Simulation summary

At the r2SCAN level, Na4TmSc3Se8 (space group R-3m) shows an electron effective mass mn* (density of states) of 1.6 m_0, an effective DOS Nc (T = 300 K) of 5.1e+19 per cm³, an energy separation to the next conduction band of 0.00 eV, a hole effective mass mh* of 0.63 m_0, a valence band DOS mass of 1.4 m_0 and an effective DOS Nv (T = 300 K) of 4.2e+19 per cm³.
According to r2SCAN, KO3Br (space group #160) has an a-axis lattice constant of 5.952 Å, a c lattice constant of 8.204 Å, a ρ of 3.305 g/cm³, an average nearest-neighbor distance of 1.914 Å and an average distance d_avg from Br to the 3 nearest atoms of 1.673 Å. As measured, KO3Br (R3m) has a = 6.01, c = 8.162 Å (295 K, powder X-ray diffraction) and a density of 3.27 g/cm³.
At the TM level, Li2CaSnTe2Se2 (space group Fmm2) shows an atomic volume of 25.4 Å³ per atom.
According to r2SCAN, TiTaMoGa (space group P4mm) has a B0 of 178 GPa.
At the r2SCAN+U level, UPuO4 (space group R-3m) shows an absolute local spin moment on U including SOC of 0.98 Bohr magnetons, an absolute local spin moment on Pu including SOC of 4.19 Bohr magnetons and a net spin moment with SOC of 5.77 μB per formula unit.
According to PBEsol, AlGa4N3As2 (space group P1) has an atomic volume of 14.9 Å³ per atom.
At the r2SCAN level, Cs2SbF5 (space group Cmcm) shows an electric field gradient Vzz at Sb of -30.1 ×10²¹ V/m², an asymmetry parameter of the electric field gradient at Sb of 0.08, a Sb NQCC (absolute value) of 395 MHz and a position of the highest-frequency peak in the antimony NQR spectrum of 118 MHz.
At the r2SCAN level, WTiTh2N6 (space group #225) shows a G of 145 GPa and an elastic modulus (E) of 368 GPa.